First-principles data

r²SCAN, under hydrostatic pressure run on Co3Ni (P63/mmc) finished: bulk modulus under hydrostatic pressure = 229 GPa
DFT-r2SCAN run on NaVMoO6 (Cm) finished: electrons per atom (filled shells, V 3d) = 2.9, band centre from the valence band top (filled shells, V 3d) = -2.72 eV, electrons per atom (filled shells, Mo 4d) = 3.3, band centre from the valence band top (filled shells, Mo 4d) = -4.12 eV, electrons per atom (filled shells, O 2p) = 4.7, band centre from the valence band top (filled shells, O 2p) = -2.14 eV
DFT-r2SCAN run on Sr3IrGe3 (Cmcm, No. 63) finished: interband ε2 (3 eV) = 10, interband ε2 (5 eV) = 6.7
r²SCAN+rVV10 run on Hg4I (C2/m, No. 12) finished: states at the Fermi level per eV per atom of its element (Hg 5d) = 0.009, states at the Fermi level per eV per atom of its element (I 5p) = 0.19
DFT-r2SCAN run on Mo2Ni5Pt5 (C2/m) finished: electrons per atom (filled shells, Mo 4d) = 5.2, band centre from the Fermi level (filled shells, Mo 4d) = -3.63 eV, electrons per atom (filled shells, Ni 3d) = 8.8, band centre from the Fermi level (filled shells, Ni 3d) = -1.80 eV, electrons per atom (filled shells, Pt 5d) = 8.9, band centre from the Fermi level (filled shells, Pt 5d) = -4.23 eV
DFT-r2SCAN run on CrNi14Ir (Amm2) finished: electrons per atom (filled shells, Cr 3d) = 5.2, band centre from the Fermi level (filled shells, Cr 3d) = -2.30 eV, electrons per atom (filled shells, Ni 3d) = 8.8, band centre from the Fermi level (filled shells, Ni 3d) = -2.30 eV, electrons per atom (filled shells, Ir 5d) = 8.0, band centre from the Fermi level (filled shells, Ir 5d) = -3.89 eV
DFT-r2SCAN run on B2PAs (P-4m2), +1.5% biaxial strain in the (100) plane finished: energy relative to the unstrained cell = 7.039 meV/atom, mean in-plane stress, positive in tension = 5.793 GPa
DFT-r2SCAN run on ScZr7 (Immm, No. 71) finished: formation energy = 0.01 eV/atom
DFT-r2SCAN run on BaSr2Au8Sn3 (C2/m, No. 12) finished: nearest neighbours (Au–Sn) = 2.74 Å, nearest neighbours (Au–Au) = 2.79 Å, nearest neighbours (Sr–Au) = 3.19 Å, nearest neighbours (Ba–Au) = 3.24 Å
r²SCAN+rVV10 shifted to the HSE06 gap run on ordered Cs1.5Rb0.5AuBi (Pm, No. 6) finished: refractive index at 589 nm (at 25° from a) = 2.78, refractive index at 589 nm (along b) = 4.30, refractive index at 589 nm (at 46° from c) = 4.45
DFT-HSE06 run on La2Pd2Se (P-3m1, No. 164) finished: calculated band gap = 0.00 eV
r²SCAN+rVV10 run on 2H-SnS2 (P-3m1), at 300 K finished: lattice thermal conductivity (a) = 16 W/(m K), lattice thermal conductivity (b) = 16 W/(m K), lattice thermal conductivity (c) = 2.3 W/(m K); vs expt.: SnS2 (P-3m1): thermal conductivity 3.45 W/(m K) (nanostructure, 16 nm, in the basal plane, 295 K, microfabricated thermoelectric measurement platform)
DFT-PBEsol run on Ti2Ge (P63/mmc) finished: formation energy = -0.64 eV/atom
r²SCAN+U run on Ca2LaFe2GaO8 (Pm, No. 6) finished: calculated least direct gap = 2.49 eV
DFT-HSE06 run on chalcopyrite AgAlSe2 (I-42d), on the r2SCAN structure finished: calculated least direct gap = 2.31 eV; vs expt.: band gap 2.55 eV (chalcopyrite)
r²SCAN with HSE06 band edges run on La2ZnTiO6 (P21/c, No. 14), Al at the Ti position finished: unpaired electrons (charge +1) = 0.00, unpaired electrons (charge 0) = 1, unpaired electrons (charge -1) = 0.00
DFT-HSE06 run on a-Si2N2O, Fe at the Si position (remark: this method missed its lab check in oxides; a learned potential made the glass; only 3 of 6 sites gave a value) finished: standard deviation over sites of the vertical level above valence band (charge -1 to 0) = 0.05 eV
DFT-PBEsol run on CaRhSi3 (I4mm, No. 107), using the CaRhGe3 cell parameters finished: phonon-limited resistivity at 300 K = 38.9 μΩ cm
DFT-r2SCAN run on Ba4GdPd3O12 (C2/m, No. 12), 155Gd Mössbauer spectrum finished: isomer shift against a source in SmPd3 (Gd) = 0.41 mm/s, quadrupole coupling (Gd) = -1.40 mm/s, field gradient Vzz (Gd) = -3.18 ×10²¹ V/m², field gradient's asymmetry (Gd) = 0.17
DFT-r2SCAN run on CaNiCuSi2 (I-4m2) finished: field gradient Vzz (Ca) = -0.08 ×10²¹ V/m², field gradient's asymmetry (Ca) = 0.00, quadrupole coupling size (Ca) = 0.077 MHz, highest NQR line (Ca) = 0.017 MHz, field gradient Vzz (Ni) = -0.18 ×10²¹ V/m², field gradient's asymmetry (Ni) = 0.00
DFT-r2SCAN run on Nb3Cr (P4/mmm) finished: formation energy = 0.13 eV/atom
HSE06 with spin-orbit coupling run on CF4 phase II finished: spin splitting at the conduction edge in HSE06 = 0.000 meV, band gap with spin-orbit coupling in HSE06 = 11.73 eV, spin splitting at the valence edge in HSE06 = 0.000 meV, linear coefficient of the valence edge's spin splitting in HSE06 = 0.00 eV Å, linear coefficient of the conduction edge's spin splitting in HSE06 = 0.00 eV Å, excess of the least direct gap over the band gap with spin-orbit coupling in HSE06 = 0.06 eV
DFT-r2SCAN run on LaCoGaN (P4/nmm, No. 129) finished: reflectance (450 nm) = 37 %, reflectance (550 nm) = 45 %, reflectance (633 nm) = 48 %, reflectance (650 nm) = 49 %
DFT-PBEsol run on Ga5AlP4Sb2 (Pmm2, No. 25), +1.5% (001) biaxial strain (remark: without LO-TO splitting) finished: highest zone-center phonon frequency = 399 cm-1